DFT results

Q: What does r²SCAN give for orthorhombic CoRuSi (space group Pnma)?
A: The mean atomic volume is 12.0 A^3/atom.

When NaSc(SeO3)2 (Pnma) is measured, the volume is 14.24 Å³/atom (298 K, diffraction).
Task: estimate the r2SCAN+rVV10 result for trigonal NaSc(SeO3)2 (space group P-3).
Answer: mean atomic volume 15.2 A^3/atom

Experiment gives MnS (Fm-3m) a volume of 17.82 Å³/atom (diffraction).
Task: estimate the GGA-PBE result for alpha-MnS (space group Fm-3m).
Answer: mean atomic volume 16.9 A^3/atom

Q: What does r2SCAN+rVV10 give for trigonal Y3AsTe2 (space group P-3m1)?
A: The mean atomic volume is 27.4 A^3/atom.

Q: What does r2SCAN+rVV10 give for rhombohedral C18H48Si4Sn (space group R3)?
A: The mean atomic volume is 9.2 A^3/atom.

Task: estimate the r2SCAN+U result for tetragonal Mn2NbO6 (space group P4_2nm).
Answer: mean atomic volume 10.5 A^3/atom

Q: What does GGA-PBEsol give for orthorhombic BeCdO2 (space group Pmc2_1)?
A: The mean atomic volume is 10.6 A^3/atom.

Task: estimate the r²SCAN result for monoclinic Y3Cu2Au4 (space group C2/m).
Answer: mean atomic volume 20.5 A^3/atom

Task: estimate the r2SCAN+rVV10 result for orthorhombic FrBaPS4 (space group Pnma).
Answer: mean atomic volume 28.8 A^3/atom

Task: estimate the r2SCAN+U+rVV10 result for trigonal Cs3Cu2NpCl9 (space group P-3m1).
Answer: mean atomic volume 28.1 A^3/atom

Experimentally, ZrPt3 (Pm-3m) has a volume of 15.88 Å³/atom (diffraction).
Task: estimate the r2SCAN+rVV10 result for L12 ZrPt3.
Answer: mean atomic volume 16.2 A^3/atom

Task: estimate the r2SCAN+rVV10 result for tetragonal VRuBi (space group P4/nmm).
Answer: mean atomic volume 18.4 A^3/atom

Task: estimate the r2SCAN+rVV10 result for KBa5SiAsO2 (space group Pmn21).
Answer: mean atomic volume 29.6 A^3/atom

Q: What does r²SCAN give for trigonal Mg2B (space group P-3m1)?
A: The mean atomic volume is 15.8 A^3/atom.

Task: estimate the optB88-vdW result for tetragonal AgIn4AlSe8 (space group P-42m).
Answer: mean atomic volume 28.9 A^3/atom

Task: estimate the GGA-PBEsol result for LaAuSi (space group P-6m2).
Answer: mean atomic volume 22.6 A^3/atom

Q: What does DFT-LDA give for cubic K2NaSb (space group F-43m)?
A: The mean atomic volume is 30.1 A^3/atom.

Task: estimate the r²SCAN result for orthorhombic Li2CdGeF8 (space group Cmmm).
Answer: mean atomic volume 11.6 A^3/atom

Task: estimate the r2SCAN+rVV10 result for monoclinic Tl2UGeSe4 (space group P2/m).
Answer: mean atomic volume 28.1 A^3/atom

Q: What does r²SCAN give for monoclinic Sr5Mg4 (space group C2/m)?
A: The mean atomic volume is 41.9 A^3/atom.

Experimentally, TaS2 (Fmm2) has a volume of 35.06 Å³/atom (diffraction).
Q: What does HSE06+D3(BJ) give for 4Hb-TaS2 (space group P6_3/mmc)?
A: The mean atomic volume is 17.8 A^3/atom.

Q: What does r²SCAN give for HoPdBi (space group F-43m)?
A: The mean atomic volume is 24.5 A^3/atom.

Task: estimate the r²SCAN result for orthorhombic ScPtCu (space group Cmcm).
Answer: mean atomic volume 16.3 A^3/atom

Task: estimate the r²SCAN result for orthorhombic La2CoGe3 (space group Fmmm).
Answer: mean atomic volume 22.5 A^3/atom

Q: What does r2SCAN+U give for rhombohedral Sr7CaMn4Fe4O24 (space group R3m)?
A: The mean atomic volume is 11.2 A^3/atom.

Task: estimate the r²SCAN result for LaSbN2 (space group Cc).
Answer: mean atomic volume 18.2 A^3/atom

Task: estimate the r2SCAN+U result for rhombohedral K2Ni2C6O15 (space group R-3c).
Answer: mean atomic volume 13.2 A^3/atom

Q: What does GGA-PBEsol give for trigonal Cs2LiIrCl6 (space group P-3m1)?
A: The mean atomic volume is 26.5 A^3/atom.

Q: What does r²SCAN give for orthorhombic Ba3Ca13 (space group Amm2)?
A: The mean atomic volume is 47.0 A^3/atom.

Task: estimate the PET-MAD-S 1.6 (machine-learned potential) result for Sr2CaIn2As4 (space group C2/m).
Answer: mean atomic volume 27.2 A^3/atom

Task: estimate the EAM (force field) result for orthorhombic CoPt6Ni5 (space group Cmmm).
Answer: mean atomic volume 12.7 A^3/atom

As measured, CuAlS2 (I-42d) has a volume of 18.57 Å³/atom (diffraction).
Task: estimate the PET-OMAD-S (machine-learned potential) result for chalcopyrite CuAlS2.
Answer: mean atomic volume 18.0 A^3/atom